1. NiNaH₃ (Pm3̄m): r2SCAN+rVV10 density 3.73 g/cm³, energy above competing phases -1 meV/atom, cohesive energy 2.84 eV/atom, states at Fermi level 0.16 per eV per atom
2. anti-rutile Ti₂N: WC density of states within about 0.2 eV of the Fermi level 0.487 states/eV per atom
3. Be₄ThLaC₄ (P4/mmm): PBEsol with the coupling to phonons Sommerfeld coefficient γ 13.48 mJ/(mol K²)
4. AuPd₃H₂ (Cmmm), (100) surface plane: r2SCAN+rVV10 work function 5.19 eV
5. CuRb₅P₂ (R3̄m): r2SCAN+rVV10 calculated band gap 1.19 eV
6. ZrHfN₂S (Cm): r2SCAN meta-GGA volume 14.1 Å³ per atom
7. Fe₂RbF₇ (P4/mmm): r2SCAN+U largest atomic moment 3.93 μB, magnetisation 0.00 T, lead of parallel spins over the best other order -112 meV per magnetic atom
8. KOH·2H₂O (Amm2): r2SCAN+rVV10 magnetic moment 0.00 μB per atom
9. Sr2TmNbO6 (Imm2): HSE06 hybrid DFT (remark: 4f levels left out) calculated least direct gap 4.60 eV
10. Ga₂BeI₄ (P2₁): r2SCAN+rVV10 density 4.63 g/cm³, energy above competing phases 62 meV/atom, cohesive energy 2.68 eV/atom
11. InScAl₂N₄ (P2/m), +2.4% uniaxial strain along [001], other dimensions held: r2SCAN meta-GGA mean distance to the nearest neighbour 2.133 Å, shortest distance from Al to its first shell of neighbours 2.076 Å, longest distance from Al to its first shell of neighbours 2.118 Å
12. Ruddlesden-Popper ZrBa₂O₄: r2SCAN+rVV10 density 6.08 g/cm³, energy above competing phases -8 meV/atom, cohesive energy 6.57 eV/atom
13. SrK₂C₂O₆ (R3̄m): MACE-MPA-0 (machine-learned potential) lowest optical phonon at the zone centre (negative if imaginary) 63.93 cm⁻¹
14. Ba₄NaB₃N₆ (Im3̄m): the study of doping limits (r2SCAN, against HSE06's band edges) p-type doping limit above the valence-band top 0.98 eV, n-type doping limit below the conduction-band bottom 0.24 eV, higher doping limit 0.98 eV
15. ZnP2S3 (P-1): r2SCAN+rVV10 formation energy -0.42 eV per atom
16. SrSi₂ (P3̄m1): r2SCAN meta-GGA volume 23.5 Å³ per atom; vs observed: SrSi2 (P4332): volume = 23.04 Å³/atom (diffraction)
17. AuScGe (P6₃mc), +0.5% biaxial strain in the (0001) plane: DFT-LDA (remark: doubtful) density of states within about 0.2 eV of the Fermi level 0.189 states/eV per atom
18. Sn₂GeSi (P4̄m2): PET-MAD-S 1.6 (machine-learned potential) shear modulus (Hill average) 24.26 GPa, Young's modulus (Hill average) 63.30 GPa, elastic constant C11 91.91 GPa, elastic constant C12 27.73 GPa, elastic constant C13 42.79 GPa, elastic constant C33 75.28 GPa
19. NaSbO₂ (C2/c): r2SCAN meta-GGA density 4.75 g/cm³, energy above competing phases 13 meV/atom, cohesive energy 3.94 eV/atom
20. ε-ZrH2 (I4/mmm), -3.6% uniaxial strain along [100]: DFT (PBEsol) (remark: doubtful) phonon-limited resistivity at 300 K 23.4 μΩ cm
21. β-ZrNCl, sheet, 2 layers: PET-MAD-S 1.6+D3(BJ) (machine-learned potential) cleavage energy 0.27 J/m²
22. NbTiNdO₆ (P2₁/c): r2SCAN meta-GGA formation energy -3.36 eV per atom
23. Ti₂La₂O₇ (Cmc2₁), +1.2% shear strain between [010] and [100]: DFT-LDA electron effective mass 1.46 electron masses
24. NaBCl₄ (I4̄2m): r2SCAN meta-GGA formation energy -1.44 eV per atom
25. Ruddlesden-Popper Cr₂Sr₃O₇: r2SCAN+U+rVV10 density 5.46 g/cm³, energy above competing phases -4 meV/atom
26. ZnPt₂HfSb₂ (I4̄2d): r2SCAN meta-GGA formation energy -0.74 eV per atom
27. 2H-ZnS, -2% uniaxial strain along [0001]: DFT (PBE) hole mass (harmonic mean over directions) 0.413 m_e, energy relative to the unstrained cell 3.240 meV/atom, uniaxial stress, positive in tension -2.369 GPa; vs observed: unstrained ZnS (P63mc): hole mass = 1.4 m_e (along c, top)
28. HfWN₂ (P6̄m2): r2SCAN meta-GGA (remark: without LO-TO splitting) highest zone-center phonon 603 cm⁻¹
29. ScNaF₄ (P3): r2SCAN meta-GGA density 3.79 g/cm³, cohesive energy 5.25 eV/atom
30. InKS₂ (R3̄m): HSE06 hybrid DFT calculated band gap 2.92 eV
31. L12 Pt3Ag (Pm-3m): DFT (PBEsol) volume 15.3 Å³ per atom; vs observed: volume = 14.83 Å³/atom (diffraction)
32. PbK₂O₃ (Cmc2₁): r2SCAN meta-GGA volume 18.5 Å³ per atom; vs observed: PbK2O3 (P63/mcm): volume = 15.87 Å³/atom (diffraction)